Simulation summary

r²SCAN run on SrTiF6·2H2O (P2_1/c) finished: phonon contribution to the entropy (T = 50 K) = 31 J/(mol K), phonon contribution to the entropy (T = 100 K) = 91 J/(mol K), phonon contribution to the entropy (T = 200 K) = 203 J/(mol K), phonon contribution to the entropy (T = 298 K) = 291 J/(mol K), phonon contribution to the entropy (T = 600 K) = 477 J/(mol K), phonon contribution to the entropy (T = 1000 K) = 630 J/(mol K)
first-order quasi-harmonic phonons in HSE06 (with r2SCAN's k-mesh correction) run on α-Al2O3 finished: α_L (directional avg., 300 K, HSE06) = 5.6 ppm/°C, average linear CTE (300–1000 K, HSE06) = 7.6 ppm/°C, Grüneisen γ (300 K, HSE06) = 1.35, HSE06-calculated thermal pressure slope α_V·K_T at room temperature = 4.17 MPa/K, HSE06-calculated bulk modulus in the Reuss approximation at room temperature = 248.4 GPa, constant-pressure heat capacity C_p at room temperature (HSE06) = 80.0 J/(mol K) [lab value: linear thermal expansion coefficient 8 10⁻⁶/K (corundum (α), 293 to 1273 K), Grüneisen parameter 1.32 (corundum, 298 K), bulk modulus 253.5 GPa (295 K, Voigt-Reuss-Hill average of measured elastic constants), heat capacity 79 J/(mol K) (298.15 K, evaluated compilation)]
PBEsol+DMFT run on Y2CoAl4Ge2 (I4/mmm) finished: electronic specific heat coefficient = 5.022 mJ/(mol K²)
PBEsol+DMFT run on ZrNbAlGa3 (R3m) finished: electronic specific heat coefficient = 4.362 mJ/(mol K²)
r2SCAN, harmonic run on Mn3Co4Ge (I4/mmm) finished: vib. entropy (298 K, r2SCAN) = 200.0 J/(mol K), highest optical phonon frequency at the Gamma point calculated with r2SCAN without LO/TO splitting = 307 1/cm, r2SCAN most negative phonon frequency (0 if no imaginary modes) = 0 1/cm, lowest zone-centre optical mode frequency calculated with r2SCAN (negative if imaginary) = 179 1/cm, average phonon frequency (r2SCAN) = 227 1/cm, vibrational zero-point energy at the r²SCAN level = 42.1 meV per atom
r²SCAN run on Sr3Au8Al3 (C2/m) finished: E_hull = 33 meV per atom, crystal binding energy relative to isolated atoms = 3.80 eV atom⁻¹, N(E_F) = 0.38 per eV per atom, unrenormalised electronic heat capacity coefficient = 12.6 mJ/(mol K²), D_calc = 10.5 g/cc, DFT+SOC formation energy = -0.700 eV atom⁻¹
PBEsol+DMFT run on Ca2PdRh3Ge2P2 (C2) finished: electronic specific heat coefficient = 12.68 mJ/(mol K²)
r²SCAN run on CsRh2As2 (I4/mmm) finished: E_hull = 0.0 meV per atom, crystal binding energy relative to isolated atoms = 4.19 eV atom⁻¹, N(E_F) = 0.29 per eV per atom, unrenormalised electronic heat capacity coefficient = 3.40 mJ/(mol K²), D_calc = 6.76 g/cc
PET-MAD, harmonic, at constant volume, on a structure that the potential relaxed and DFT didn't run on Au3SbSe4 (P-1) finished: harmonic phonon heat capacity at 298 K calculated with a machine-learned potential = 192.0 J/(mol K)
r²SCAN run on Sr3STe2 (P-3m1) finished: 298.15 K entropy = 252.66 J/(mol K)
r²SCAN run on Ta3Ru5 (Pbam) finished: E_hull = 0.0 meV per atom, crystal binding energy relative to isolated atoms = 7.32 eV atom⁻¹, N(E_F) = 0.34 per eV per atom, unrenormalised electronic heat capacity coefficient = 6.40 mJ/(mol K²), D_calc = 14.29 g/cc, DFT+SOC formation energy = -0.408 eV atom⁻¹
PBEsol+DMFT run on YRh3Al2 (P6/mmm) finished: electronic specific heat coefficient = 7.464 mJ/(mol K²)
r²SCAN run on Sc2Pd3Ga (P-3m1) finished: E_hull = 24 meV per atom, crystal binding energy relative to isolated atoms = 4.74 eV atom⁻¹, N(E_F) = 0.54 per eV per atom, unrenormalised electronic heat capacity coefficient = 7.68 mJ/(mol K²), D_calc = 7.99 g/cc
r²SCAN run on Y2CrPt3Ge4 (P-4m2) finished: E_hull = 0.0 meV per atom, crystal binding energy relative to isolated atoms = 5.29 eV atom⁻¹, N(E_F) = 0.32 per eV per atom, unrenormalised electronic heat capacity coefficient = 7.5 mJ/(mol K²), D_calc = 10.04 g/cc, DFT+SOC formation energy = -0.848 eV atom⁻¹
PBEsol+DMFT run on Ba2CuO3 (Immm), +1.2% biaxial strain in the (001) plane finished: electronic specific heat coefficient = 1.938 mJ/(mol K²)
PBEsol+DMFT run on MoAlSb(100) surface (I4mm), 3.4 Å film finished: electronic specific heat coefficient = 9.975 mJ/(mol K²)
r²SCAN run on chalcopyrite AgGaSe2 finished: 300 K volume = 25.06 Å³/atom, density at room temperature = 5.56 g/cc, bulk modulus K_0 in the static approximation = 58 GPa, 0 K bulk modulus = 56 GPa, 300 K bulk modulus = 56 GPa, C_p(300 K) = 95.6 J/(mol K) [lab value: volume 24.26 Å³/atom (diffraction), density 5.71 g/cm³ (single crystal), bulk modulus 65 GPa (chalcopyrite)]
r2SCAN+rVV10 run on TlF (Pbcm) finished: heat capacity at constant volume (50 K) = 24.4 J/(mol K), heat capacity at constant volume (100 K) = 37.8 J/(mol K), heat capacity at constant volume (200 K) = 46.0 J/(mol K), heat capacity at constant volume (298 K) = 48.0 J/(mol K), heat capacity at constant volume (600 K) = 49.4 J/(mol K), heat capacity at constant volume (1000 K) = 49.8 J/(mol K) [lab value: heat capacity 55 J/(mol K) (298 K)]
r²SCAN run on Mg2PdAg (P4/mmm) finished: E_hull = 0.0 meV per atom, crystal binding energy relative to isolated atoms = 3.06 eV atom⁻¹, N(E_F) = 0.32 per eV per atom, unrenormalised electronic heat capacity coefficient = 3.04 mJ/(mol K²), D_calc = 6.46 g/cc
PBEsol+DMFT run on In3VNi2Se6 (P-62m) finished: electronic specific heat coefficient = 34.58 mJ/(mol K²)
r²SCAN run on Zr2NbRu (P4/mmm) finished: E_hull = 80 meV per atom, crystal binding energy relative to isolated atoms = 6.31 eV atom⁻¹, N(E_F) = 0.90 per eV per atom, unrenormalised electronic heat capacity coefficient = 8.52 mJ/(mol K²), D_calc = 8.29 g/cc
r²SCAN run on Sc5Mg2Ni2Rh (P4/mbm) finished: E_hull = 20 meV per atom, crystal binding energy relative to isolated atoms = 4.25 eV atom⁻¹, N(E_F) = 0.68 per eV per atom, unrenormalised electronic heat capacity coefficient = 15.9 mJ/(mol K²), D_calc = 4.25 g/cc
r²SCAN run on Sr3Ir4Zn4 (I-43m) finished: E_hull = 3 meV per atom, crystal binding energy relative to isolated atoms = 3.99 eV atom⁻¹, N(E_F) = 0.07 per eV per atom, unrenormalised electronic heat capacity coefficient = 1.9 mJ/(mol K²), D_calc = 9.18 g/cc, DFT+SOC formation energy = -0.365 eV atom⁻¹
harmonic phonons (r2SCAN, with PBEsol+U's Born charges) run on Li2CuNi7TiO11 (P1) finished: band-edge frequency ratio f_upper/f_lower of the first phononic bandgap calculated with r2SCAN (1 if no gap exists) = 1, vibrational zero-point energy at the r²SCAN level = 60.9 meV per atom, vib. entropy (298 K, r2SCAN) = 411 J/(mol K), isochoric heat capacity at 298 K from r2SCAN harmonic lattice dynamics = 440 J/(mol K), harmonic vibrational heat capacity per unit volume at 298 K calculated with r2SCAN = 3.71 MJ/(m³·K)
r2SCAN+rVV10 run on Sr2AgP (Cmcm) finished: E_hull = 150 meV per atom, crystal binding energy relative to isolated atoms = 3.39 eV atom⁻¹, N(E_F) = 0.15 per eV per atom, unrenormalised electronic heat capacity coefficient = 1.44 mJ/(mol K²), D_calc = 4.09 g/cc
r2SCAN+rVV10 run on TeO3 (C2/m) finished: heat capacity at constant volume (50 K) = 10.0 J/(mol K), heat capacity at constant volume (100 K) = 24.8 J/(mol K), heat capacity at constant volume (200 K) = 51.2 J/(mol K), heat capacity at constant volume (298 K) = 69.2 J/(mol K), heat capacity at constant volume (600 K) = 90.0 J/(mol K), heat capacity at constant volume (1000 K) = 96.0 J/(mol K)
a learned potential, harmonic, at constant volume, on a structure that the potential relaxed and DFT didn't run on CsClO4 (P4/n) finished: harmonic phonon heat capacity at 298 K calculated with a machine-learned potential = 102.0 J/(mol K) [lab value: CsClO4 (Pnma): heat capacity 108.3 J/(mol K) (298.15 K, evaluated compilation)]
r²SCAN run on Ni3Al with 3 of 15 Ni atoms replaced by Au and 2 of 5 Al atoms by Sb (remark: it fails the test of stability) finished: relative formation volume ΔV_f/V_elements = -12.41 %, formation energy relative to the pure elements = -0.2429 eV/atom, ΔE vs. competing phases = 0.0627 eV/atom
PBEsol+DMFT run on Sc5FeAg4 (P4/mmm) finished: electronic specific heat coefficient = 21.68 mJ/(mol K²)
r²SCAN run on Cr2Ni6Ir (Fmmm) finished: E_hull = 71 meV per atom, crystal binding energy relative to isolated atoms = 4.65 eV atom⁻¹, N(E_F) = 1.26 per eV per atom, unrenormalised electronic heat capacity coefficient = 26.73 mJ/(mol K²), D_calc = 10.47 g/cc, DFT+SOC formation energy = 0.012 eV atom⁻¹
GGA-PBEsol run on ordered Ba0.5Sr0.5 (Pm-3m) finished: coefficient of linear expansion at room temperature averaged over the three principal axes = 21.78 ppm/°C, Grüneisen coefficient at a temperature of 300 K = 0.899, isobaric heat capacity at room temperature = 26.20 J/(mol K), 298.15 K entropy = 58.84 J/(mol K)
r2SCAN+rVV10, harmonic, at constant volume run on TlPa3O8 (R-3m) finished: isochoric heat capacity at 298 K from r2SCAN harmonic lattice dynamics = 245 J/(mol K)